Simulation summary

According to PBEsol on HSE06 bands+SOC, chalcopyrite ZnSiP2 (I-42d) (-1% biaxial strain in the (100) plane) (remark: doubtful) has a hole mobility μ_h at 300 K (averaged over directions) of 462.1 cm²/Vs, a μ_p (∥ strained plane, avg., 300 K) of 475.2 cm²/Vs and a hole mobility μ_h normal to the plane of strain at 300 K of 435.9 cm²/Vs. Experiment gives unstrained ZnSiP2 (I-42d) a hole mobility of 25 cm²/(V s) (295 K).